DFT results

[r²SCAN] Ga3GeSe2 (Immm): computed band gap = 0.00 eV
[r²SCAN] Sc3LaS4 (Pm-3m), -0.75% biaxial strain in the (001) plane: computed band gap = 0.00 eV
[SCAN] LaSO (Cmce), -2.4% biaxial strain in the (010) plane: computed band gap = 1.99 eV [observed: unstrained LaSO (Cmce): band gap = 2.56 eV (powder, diffuse reflectance)]
[r²SCAN] Ga2Ni2Y (P4/nmm): computed band gap = 0.00 eV
[r²SCAN] ordered Cd0.25Zn0.75S0.25Se0.75 (P3m1): computed band gap = 1.38 eV
[HSE] GeSeTe, two-dimensional structure, +0.5% biaxial strain in its plane: computed band gap = 0.00 eV
[HSEsol] L10 VIr (P4/mmm): computed band gap = 0.00 eV
[r²SCAN+rVV10] K2PrErSe4 (P2/m) (remark: 4f levels left out): computed band gap = 2.15 eV
[r²SCAN] TcCa2LiN4 (Pmn21): computed band gap = 2.51 eV
[GGA-PBEsol] BeSiBi2 (I-42d): computed band gap = 0.15 eV
[r²SCAN] Ti4Sr4O11 (Amm2): computed band gap = 0.00 eV
[HSE] PbMgSe2 (R-3m), P-1 order with 50% unlike pairs: computed band gap = 1.24 eV
[HSE] TmAgSn (P-62m) (remark: 4f levels left out): computed band gap = 0.00 eV
[v2-sregTM] SnZrSe2Te2 (P2/m): computed band gap = 0.00 eV
[GW (G₀W₀@r²SCAN)] calcite LuBO3 (R-3c): computed band gap = 8.00 eV
[HSE] Au3Ag3O4 (R-3m): computed band gap = 0.00 eV
[HSE] YCoNi3Sn6 (Cm): computed band gap = 0.00 eV
[HSE] ZnSb4Te7 (P-3m1): computed band gap = 0.24 eV
[r²SCAN] ordered BaZrAs0.5P0.5 (Imma): computed band gap = 0.00 eV
[HSE] MgLi5SbTe2 (Imm2): computed band gap = 2.34 eV
[HSE] LiTlNd2Mo4O16 (C2/c) (remark: 4f levels left out): computed band gap = 3.82 eV
[HSE] Tl3As2F9 (P-3m1): computed band gap = 3.60 eV
[HSE] ScRbSeS (Pm), 1 + 1 superlattice: computed band gap = 2.53 eV
[r²SCANh] chalcocyanite (copper sulfate): computed band gap = 2.82 eV
[SOGGA] Al2GaP3 (I-4m2), +2.4% uniaxial strain along [001]: computed band gap = 1.27 eV
[HSE] GaSiSe (R-3m): computed band gap = 1.56 eV
[HSE] GaB2P3 (Imm2), (100) surface, 10.1 Å film: computed band gap = 1.30 eV
[HSE] MgCoSnF6 (P312): computed band gap = 4.78 eV
[r²SCAN] Ta3Nb3Ir2 (R32): computed band gap = 0.00 eV
[G₀W₀@r²SCAN] HgBaS2 (Pmc21), on the r2SCAN+rVV10 structure: computed band gap = 2.23 eV
[rev-vdW-DF2] TeBiCl (Cmc21): computed band gap = 1.22 eV [observed: TeBiCl (P63mc): band gap = 0.77 eV (an absorption edge that doping may raise slightly, at 5 K, by infrared transmission, on thin flakes)]
[HSE] Ti2NiCuBa4O12 (Cm): computed band gap = 1.76 eV